At the PBEsol level, LuAu3As2 in C2/m (at 5 GPa) shows a lattice parameter a of 15.37 Å, a b-axis length of 4.236 Å, a length of lattice vector c of 7.172 Å, a density of 13.60 g cm⁻³, a mean nearest-neighbor separation of 2.575 Å and a shortest Lu–neighbor distance in the first coordination shell of 2.794 Å. At the r2SCAN level, Cu2C3S3 in P-1 (at 3 GPa) shows a lattice parameter a of 3.751 Å, a b-axis length of 8.043 Å, a length of lattice vector c of 8.201 Å, a density of 3.871 g cm⁻³, a mean nearest-neighbor separation of 1.732 Å and a shortest S–neighbor distance in the first coordination shell of 1.736 Å. Experiment gives unstrained Sn (β (white), I41/amd) a density of 7.31 g/cm³ (293 K). At the r2SCAN level, Sn in Cmcm (+3% biaxial strain in the (001) plane) shows a lattice parameter a of 4.780 Å, a b-axis length of 13.29 Å, a length of lattice vector c of 15.01 Å, a density of 4.961 g cm⁻³, a mean nearest-neighbor separation of 2.872 Å and a shortest Sn–neighbor distance in the first coordination shell of 2.846 Å. According to r2SCAN, LaYFe2CSi2 in Cm (-1.2% uniaxial strain along [010]) has a lattice parameter a of 10.78 Å, a b-axis length of 3.925 Å, a length of lattice vector c of 6.954 Å, a density of 5.862 g cm⁻³, a mean nearest-neighbor separation of 2.163 Å and a shortest C–neighbor distance in the first coordination shell of 1.780 Å. According to r2SCAN, MoTi₃C₄ in R3̄m has a lattice parameter a of 3.057 Å, a length of lattice vector c of 30.11 Å, a density of 5.878 g cm⁻³ and a mean nearest-neighbor separation of 2.163 Å. At the r2SCAN level, Cu₉Ni in Cm (ε_[001] = -2%, uniaxial) shows a lattice parameter a of 15.55 Å, a b-axis length of 2.544 Å, a length of lattice vector c of 5.880 Å, a density of 9.255 g cm⁻³, a mean nearest-neighbor separation of 2.490 Å and a shortest Cu–neighbor distance in the first coordination shell of 2.481 Å. At the PBEsol level, Li substituting for Pb (site 2 of 2) in Pb3CdTe4 in Cmmm (1 in 12) shows a lattice parameter a of 8.943 Å, a b-axis length of 12.62 Å, a length of lattice vector c of 4.436 Å, a mean dopant–neighbour distance over the 6 closest atoms of 3.182 Å and a lattice volume change on a per-atom basis of -1.391 %. Measurements on Cu2La2Mg (P4/mbm) find a = 7.921 Å (Mo2FeB2 type). According to r2SCAN, Cu₂La₂Mg in P4/mbm has a lattice parameter a of 7.974 Å, a length of lattice vector c of 3.872 Å, a density of 5.790 g cm⁻³, a mean nearest-neighbor separation of 2.935 Å and a minimum distance between any two atoms of 2.706 Å. At the r2SCAN level, RuTiP in P31m shows a lattice parameter a of 6.222 Å and a length of lattice vector c of 3.664 Å. Experiment gives V4O7 (P-1) a = 5.504 Å (four-circle X-ray diffraction, on the paper's own axes). According to vdW-DF-cx, Magnéli phase tetravanadium heptoxide has a lattice parameter a of 5.491 Å, a b-axis length of 6.738 Å, a length of lattice vector c of 6.987 Å, a lattice angle α of 64.42 °, a unit-cell angle β of 70.67 ° and a γ of 75.18 °. According to r2SCAN, GaHg₂CuSe₄ in C2 has a lattice parameter a of 8.392 Å, a b-axis length of 11.56 Å, a length of lattice vector c of 5.935 Å, a density of 6.935 g cm⁻³ and a mean nearest-neighbor separation of 2.480 Å. According to r2SCAN, CuRhZrSc in F4̄3m (at a pressure of 12 GPa) has a lattice parameter a of 6.342 Å, a density of 7.882 g cm⁻³, a mean nearest-neighbor separation of 2.746 Å, a shortest Zr–neighbor distance in the first coordination shell of 2.746 Å, a longest Zr–neighbour distance in the first coordination sphere of 2.746 Å and a relative volume change of -7.264 %. As measured, Mn2Sc (P63/mmc) has a = 5.033, c = 8.278 Å (MgZn2 type (C14)). According to PBEsol, Mn₂Sc Laves phase has a lattice parameter a of 4.821 Å and a length of lattice vector c of 7.978 Å. According to PBEsol, Sc₄Ba₃O₉ in R3̄ has a lattice parameter a of 5.757 Å, a length of lattice vector c of 23.70 Å, a density of 5.390 g cm⁻³, a mean nearest-neighbor separation of 2.184 Å, a shortest Sc–neighbor distance in the first coordination shell of 2.055 Å and a longest Sc–neighbour distance in the first coordination sphere of 2.232 Å. In experiments on PtFe3 (Pm-3m), a = 3.727 Å (Cu3Au type (L1_2)). At the r2SCAN0 level, L12-ordered PtFe₃ shows a lattice parameter a of 3.769 Å. According to r2SCAN, Pb6CdSnS8 in P2/m has a lattice parameter a of 7.237 Å, a b-axis length of 4.167 Å, a length of lattice vector c of 13.80 Å, a density of 7.017 g cm⁻³, a mean nearest-neighbor separation of 2.875 Å and a β angle of the conventional unit cell of 100.2 °. As measured, RbScSe2O6 (P63mc) has a = 5.593, c = 12.233 Å (298 K, diffraction). At the PBE level, RbScSe₂O₆ in P6₃mc shows a lattice parameter a of 5.673 Å and a length of lattice vector c of 12.808 Å. According to PBEsol, CeNa₂CsCl₆ in R3 has a lattice parameter a of 7.272 Å, a length of lattice vector c of 19.71 Å, a density of 2.934 g cm⁻³ and a mean nearest-neighbor separation of 2.813 Å. As measured, Pt (Fm-3m) has a = 3.92 Å (fcc). According to vdW-DF3-opt2, platinum (Pt) has a lattice parameter a of 3.946 Å. According to r2SCAN+D3(BJ), TeSe₂ in C2 has a lattice parameter a of 7.647 Å, a b-axis length of 4.273 Å and a length of lattice vector c of 5.329 Å. At the HSE06 level, SnB₂VO₆ in R3̄ shows a lattice parameter a of 4.867 Å, a length of lattice vector c of 16.01 Å, a density of 4.357 g cm⁻³, a mean nearest-neighbor separation of 1.544 Å, a shortest V–neighbor distance in the first coordination shell of 1.924 Å and a longest V–neighbour distance in the first coordination sphere of 1.924 Å. According to r2SCAN, Cd3PBrI2 in Pm has a lattice parameter a of 7.223 Å, a b-axis length of 4.436 Å, a length of lattice vector c of 7.762 Å, a density of 4.688 g cm⁻³, a mean nearest-neighbor separation of 2.638 Å and a β angle of the conventional unit cell of 91.28 °. According to HSE06, Au₂TlRbI₄ in I222 has a lattice parameter a of 8.499 Å, a b-axis length of 8.939 Å, a length of lattice vector c of 9.214 Å, a density of 5.653 g cm⁻³, a mean nearest-neighbor separation of 2.844 Å and a mean separation ⟨d⟩ between gold and its 3 closest neighbors of 2.791 Å. At the r2SCAN level, InAl₅Rb₄ in Imm2 ((001)-plane biaxial strain: +1%) shows a lattice parameter a of 6.475 Å, a b-axis length of 16.04 Å, a length of lattice vector c of 6.520 Å, a density of 2.902 g cm⁻³, a mean nearest-neighbor separation of 3.066 Å and a shortest In–neighbor distance in the first coordination shell of 2.720 Å. According to rVV10, ZrHfS₃Te in P2/m has a lattice parameter a of 6.504 Å, a b-axis length of 3.723 Å and a length of lattice vector c of 12.61 Å. Experimentally, Fe2Nb (P63/mmc) has a = 4.82, c = 7.87 Å (MgZn2 type (C14)). According to vdW-DF3-opt2, C14 Laves phase Fe₂Nb in P6₃/mmc has a lattice parameter a of 4.728 Å and a length of lattice vector c of 7.792 Å. According to r2SCAN, the Mg_In defect in In₃Au₂PtSc₃ in P31m (substitution level 1/9) has a lattice parameter a of 7.589 Å, a length of lattice vector c of 3.605 Å, a mean dopant–neighbour distance over the 4 closest atoms of 2.731 Å and a lattice volume change on a per-atom basis of 0.013 %. At the r2SCAN level, Cu₆LuO₈ in I4/mmm shows a lattice parameter a of 6.487 Å and a length of lattice vector c of 9.173 Å. In experiments on PtAl2 (Fm-3m), a = 5.92 Å (cF12) and the density is 7.963 g/cm³ (X-ray). At the r2SCAN level, CaF2-type platinum dialuminide shows a lattice parameter a of 5.899 Å, a density of 8.059 g cm⁻³, a mean nearest-neighbor separation of 2.554 Å and a mean separation ⟨d⟩ between platinum and its 8 closest neighbors of 2.554 Å. In the lab, C10H10Cl4N2Pt (C2/m) shows b = 11.695 Å (single crystal, 173 K, single-crystal X-ray diffraction, on the paper's own axes). According to r2SCAN+D3(BJ), C10H10Cl4N2Pt in C2/m (at 3 GPa) has a lattice parameter a of 9.588 Å, a b-axis length of 11.38 Å, a length of lattice vector c of 6.611 Å, a density of 2.971 g cm⁻³, a mean nearest-neighbor separation of 1.319 Å and a shortest Cl–neighbor distance in the first coordination shell of 2.294 Å. At the r2SCAN level, CdZn₃Pt₄Hf₄ in P1̄ ((010)-plane biaxial strain: -1.2%) shows a lattice parameter a of 4.905 Å, a b-axis length of 6.967 Å, a length of lattice vector c of 6.833 Å, a density of 14.54 g cm⁻³, a mean nearest-neighbor separation of 2.672 Å and a shortest Zn–neighbor distance in the first coordination shell of 2.585 Å. At the MS2 level, Sr2Si5N8 in Pmn21 shows a lattice parameter a of 5.696 Å, a b-axis length of 6.834 Å and a length of lattice vector c of 9.315 Å.